Computed values

In experiments on Li2ZnCl4 (Fd-3m), the volume is 19.77 Å³/atom (diffraction). Calculations on orthorhombic Li2ZnCl4 (space group Pmn21) with r2SCAN+rVV10 yield a volume of 22.3 Å³ per atom.